Simulation summary

At the PBEsol level, Mo2V (I4/mmm) shows a wavenumber of the lowest-lying optical phonon at the Brillouin zone centre (negative if imaginary) of 206.2 cm^-1, a coefficient of linear expansion at 300 K averaged over the three principal axes of 5.298 ppm/K, an in-plane (⊥ c) coefficient of linear thermal expansion at 300 K of 5.156 ppm/K, a linear thermal expansion coefficient parallel to the c axis at 300 K of 5.582 ppm/K, a Grüneisen constant γ at 300 K of 1.533 and a CP(T = 300 K) of 69.78 J/(mol K).
At the r2SCAN level, B33 AlZr shows a wavenumber of the lowest-lying optical phonon at the Brillouin zone centre (negative if imaginary) of 132.0 cm^-1, a coefficient of linear expansion at 300 K averaged over the three principal axes of 7.713 ppm/K, a Grüneisen constant γ at 300 K of 1.348, a CP(T = 300 K) of 46.50 J/(mol K) and an entropy (298.15 K) of 56.56 J/(mol K).
At the PBEsol level, MgSb2Si (I-42d) shows a wavenumber of the lowest-lying optical phonon at the Brillouin zone centre (negative if imaginary) of 42.89 cm^-1, a coefficient of linear expansion at 300 K averaged over the three principal axes of 2.402 ppm/K, a Grüneisen constant γ at 300 K of 0.265, a CP(T = 300 K) of 91.80 J/(mol K) and an entropy (298.15 K) of 142.76 J/(mol K).
According to PET-OMAD-S (machine-learned potential), MgTe (R3m) has a wavenumber of the lowest-lying optical phonon at the Brillouin zone centre (negative if imaginary) of 32.10 cm^-1, a coefficient of linear expansion at 300 K averaged over the three principal axes of 1.560 ppm/K, a Grüneisen constant γ at 300 K of 0.148, a CP(T = 300 K) of 47.04 J/(mol K) and an entropy (298.15 K) of 77.60 J/(mol K). As measured, MgTe (phase not stated) has a standard entropy of 74.48 J/(mol K) (298.15 K).
According to PET-OMAD-S (machine-learned potential), AlLuMgY (F-43m) has a wavenumber of the lowest-lying optical phonon at the Brillouin zone centre (negative if imaginary) of 120.9 cm^-1, a coefficient of linear expansion at 300 K averaged over the three principal axes of 13.18 ppm/K, a Grüneisen constant γ at 300 K of 1.341, a CP(T = 300 K) of 95.76 J/(mol K) and an entropy (298.15 K) of 143.92 J/(mol K).
At the PET-OMAD-S (machine-learned potential) level, SSr2Te (R-3m) shows a wavenumber of the lowest-lying optical phonon at the Brillouin zone centre (negative if imaginary) of 98.54 cm^-1, a coefficient of linear expansion at 300 K averaged over the three principal axes of 12.17 ppm/K, an in-plane (⊥ c) coefficient of linear thermal expansion at 300 K of 10.86 ppm/K, a linear thermal expansion coefficient parallel to the c axis at 300 K of 14.79 ppm/K, a Grüneisen constant γ at 300 K of 1.257 and a CP(T = 300 K) of 97.80 J/(mol K).
According to PBEsol, N2OZr2 (I4/mmm) has a wavenumber of the lowest-lying optical phonon at the Brillouin zone centre (negative if imaginary) of 164.4 cm^-1, a relative permittivity εr (electronic contribution, averaged over directions) of 5.914, a CP(T = 300 K) of 93.30 J/(mol K), an entropy (298.15 K) of 94.45 J/(mol K) and a long-wavelength index of refraction (isotropic average) of 2.432.
According to PET-OMAD-S (machine-learned potential), Al2GaSb3 (P3m1) has a wavenumber of the lowest-lying optical phonon at the Brillouin zone centre (negative if imaginary) of 43.06 cm^-1, a coefficient of linear expansion at 300 K averaged over the three principal axes of 4.142 ppm/K, an in-plane (⊥ c) coefficient of linear thermal expansion at 300 K of 4.212 ppm/K, a linear thermal expansion coefficient parallel to the c axis at 300 K of 4.002 ppm/K, a Grüneisen constant γ at 300 K of 0.452 and a CP(T = 300 K) of 138.96 J/(mol K).
According to PBEsol, Ba3PCl3 (Pm-3m) has a wavenumber of the lowest-lying optical phonon at the Brillouin zone centre (negative if imaginary) of 41.14 cm^-1, a coefficient of linear expansion at 300 K averaged over the three principal axes of 10.16 ppm/K, a Grüneisen constant γ at 300 K of 0.879, a CP(T = 300 K) of 170.94 J/(mol K), an entropy (298.15 K) of 310.52 J/(mol K) and a ne − no of 0.000.
According to PET-OMAD-S (machine-learned potential), AgAuMgY (F-43m) has a wavenumber of the lowest-lying optical phonon at the Brillouin zone centre (negative if imaginary) of 68.72 cm^-1, a coefficient of linear expansion at 300 K averaged over the three principal axes of 16.51 ppm/K, a Grüneisen constant γ at 300 K of 1.994, a CP(T = 300 K) of 99.08 J/(mol K) and an entropy (298.15 K) of 171.88 J/(mol K).
At the PBEsol level, TiAl (titanium aluminide) (Pmma) shows a wavenumber of the lowest-lying optical phonon at the Brillouin zone centre (negative if imaginary) of 145.1 cm^-1, a coefficient of linear expansion at 300 K averaged over the three principal axes of 9.697 ppm/K, a Grüneisen constant γ at 300 K of 1.444, a CP(T = 300 K) of 46.40 J/(mol K) and an entropy (298.15 K) of 49.32 J/(mol K). In experiments on TiAl (L1_0, P4/mmm), the linear thermal expansion coefficient is 11 10⁻⁶/K. In experiments on TiAl (P4/mmm), the heat capacity is 48.6 J/(mol K) and the standard entropy is 52.3 J/(mol K) (298 K).
At the PBEsol level, BiInSe2 (R-3m) shows a wavenumber of the lowest-lying optical phonon at the Brillouin zone centre (negative if imaginary) of 63.80 cm^-1, a coefficient of linear expansion at 300 K averaged over the three principal axes of 19.14 ppm/K, a Grüneisen constant γ at 300 K of 1.616, a CP(T = 300 K) of 100.84 J/(mol K) and an entropy (298.15 K) of 194.36 J/(mol K).
According to PBEsol, Si7Sn (I-42m) has a wavenumber of the lowest-lying optical phonon at the Brillouin zone centre (negative if imaginary) of 101.6 cm^-1, a coefficient of linear expansion at 300 K averaged over the three principal axes of 2.361 ppm/K, a Grüneisen constant γ at 300 K of 0.376, a CP(T = 300 K) of 165.28 J/(mol K) and an entropy (298.15 K) of 182.16 J/(mol K).
At the r2SCAN level, C4Hf3Ti (Pmmm) shows a wavenumber of the lowest-lying optical phonon at the Brillouin zone centre (negative if imaginary) of 137.5 cm^-1, a coefficient of linear expansion at 300 K averaged over the three principal axes of 5.813 ppm/K, a Grüneisen constant γ at 300 K of 1.697, a CP(T = 300 K) of 150.16 J/(mol K) and an entropy (298.15 K) of 146.16 J/(mol K).
According to r2SCAN, Ca4SSe3 (P4/mmm) has a wavenumber of the lowest-lying optical phonon at the Brillouin zone centre (negative if imaginary) of 67.33 cm^-1, a coefficient of linear expansion at 300 K averaged over the three principal axes of 13.92 ppm/K, an in-plane (⊥ c) coefficient of linear thermal expansion at 300 K of 14.70 ppm/K, a linear thermal expansion coefficient parallel to the c axis at 300 K of 12.36 ppm/K, a Grüneisen constant γ at 300 K of 1.464 and a CP(T = 300 K) of 192.24 J/(mol K).
According to PET-OMAD-S (machine-learned potential), AsBe2P3Si2 (C2) has a wavenumber of the lowest-lying optical phonon at the Brillouin zone centre (negative if imaginary) of 147.4 cm^-1, a coefficient of linear expansion at 300 K averaged over the three principal axes of 3.946 ppm/K, a Grüneisen constant γ at 300 K of 0.563, a CP(T = 300 K) of 154.32 J/(mol K) and an entropy (298.15 K) of 149.44 J/(mol K).
At the r2SCAN level, GeSi9 (Imm2) shows a wavenumber of the lowest-lying optical phonon at the Brillouin zone centre (negative if imaginary) of 109.5 cm^-1, a coefficient of linear expansion at 300 K averaged over the three principal axes of 2.758 ppm/K, a Grüneisen constant γ at 300 K of 0.481, a CP(T = 300 K) of 200.8 J/(mol K) and an entropy (298.15 K) of 200.3 J/(mol K).
At the PBEsol level, HgMg3O4 (Cmmm) shows a wavenumber of the lowest-lying optical phonon at the Brillouin zone centre (negative if imaginary) of 98.44 cm^-1, a coefficient of linear expansion at 300 K averaged over the three principal axes of 13.62 ppm/K, a Grüneisen constant γ at 300 K of 1.921, a CP(T = 300 K) of 168.96 J/(mol K) and an entropy (298.15 K) of 171.12 J/(mol K).
According to r2SCAN, ScInN2 (Cmmm) has a wavenumber of the lowest-lying optical phonon at the Brillouin zone centre (negative if imaginary) of 115.9 cm^-1, a coefficient of linear expansion at 300 K averaged over the three principal axes of 8.827 ppm/K, a Grüneisen constant γ at 300 K of 1.903, a CP(T = 300 K) of 81.40 J/(mol K) and an entropy (298.15 K) of 79.80 J/(mol K).
According to PET-OMAD-S (machine-learned potential), AsScSe3 (P2_1/m) has a wavenumber of the lowest-lying optical phonon at the Brillouin zone centre (negative if imaginary) of 50.64 cm^-1, a coefficient of linear expansion at 300 K averaged over the three principal axes of 12.32 ppm/K, a Grüneisen constant γ at 300 K of 0.796, a CP(T = 300 K) of 120.50 J/(mol K) and an entropy (298.15 K) of 192.90 J/(mol K).
According to PBEsol, scheelite-type BaWO4 (I41/a) (started as C2/c) has a wavenumber of the lowest-lying optical phonon at the Brillouin zone centre (negative if imaginary) of 58.27 cm^-1, a coefficient of linear expansion at 300 K averaged over the three principal axes of 12.04 ppm/K, a Grüneisen constant γ at 300 K of 1.146, a CP(T = 300 K) of 118.26 J/(mol K) and an entropy (298.15 K) of 156.30 J/(mol K). Measurements on it find a linear thermal expansion coefficient of 35.11 10⁻⁶/K (single crystal, along c, 303.15 to 1423.15 K, dilatometry), a heat capacity of 133.8 J/(mol K) (298 K) and a standard entropy of 152 J/(mol K) (tetragonal).
At the PET-OMAD-S (machine-learned potential) level, stannite-type CdCu2GeTe4 shows a wavenumber of the lowest-lying optical phonon at the Brillouin zone centre (negative if imaginary) of 41.86 cm^-1, a coefficient of linear expansion at 300 K averaged over the three principal axes of 8.111 ppm/K, a Grüneisen constant γ at 300 K of 0.869, a CP(T = 300 K) of 193.92 J/(mol K) and an entropy (298.15 K) of 343.28 J/(mol K).
According to PBEsol, InOY3 (Pm-3m) has a wavenumber of the lowest-lying optical phonon at the Brillouin zone centre (negative if imaginary) of 114.2 cm^-1, a coefficient of linear expansion at 300 K averaged over the three principal axes of 11.25 ppm/K, a Grüneisen constant γ at 300 K of 1.633, a CP(T = 300 K) of 119.30 J/(mol K) and an entropy (298.15 K) of 168.45 J/(mol K).
According to PBEsol, Al2As3In (I-4m2) has a wavenumber of the lowest-lying optical phonon at the Brillouin zone centre (negative if imaginary) of 60.46 cm^-1, a coefficient of linear expansion at 300 K averaged over the three principal axes of 4.312 ppm/K, a Grüneisen constant γ at 300 K of 0.559, a CP(T = 300 K) of 136.50 J/(mol K) and an entropy (298.15 K) of 189.00 J/(mol K).